composition & method & unit cell volume \\
\hline
Ru (close-packed hexagonal, P63/mmc, 2 atoms per cell) & experiment & 27.15 Å³, or 13.58 Å³ per atom \\
Cu2WSe4 (P-42m, 7 atoms per cell, powder XRD) & experiment & 169.8 Å³, or 24.26 Å³ per atom \\
La2Fe2I (P63/mmc, 10 atoms per cell, 293 K, diffraction) & experiment & 261.9 Å³, or 26.19 Å³ per atom \\
HfNiSn (F-43m, 12 atoms per cell, diffraction) & experiment & 225.1 Å³, or 18.76 Å³ per atom \\
CuTe2PbO7 (Pbcm, 44 atoms per cell, 296 K, diffraction) & experiment & 592.8 Å³, or 13.47 Å³ per atom \\
Na3FePCO7 (P21/m, Z = 2, diffraction) & experiment & 305.6 Å³, or 11.76 Å³ per atom \\
UPt3 (hexagonal close-packed, P63/mmc, 8 atoms per cell) & experiment & 142.8 Å³, or 17.84 Å³ per atom \\
PdCu (CsCl type, Pm-3m, 2 atoms per cell) & experiment & 27.11 Å³, or 13.55 Å³ per atom \\
Y2Cu2O5 (Pnma, 36 atoms per cell, diffraction) & experiment & 495.6 Å³, or 13.77 Å³ per atom \\
Gd2MoSe3O12 (P-1, Z = 2, 293 K, diffraction) & experiment & 482.8 Å³, or 13.41 Å³ per atom \\
Al (Fm-3m, 4 atoms per cell, diffraction) & experiment & 66.23 Å³, or 16.56 Å³ per atom \\
Pb2Pd (I4/mcm, 12 atoms per cell) & experiment & 274.7 Å³, or 22.89 Å³ per atom \\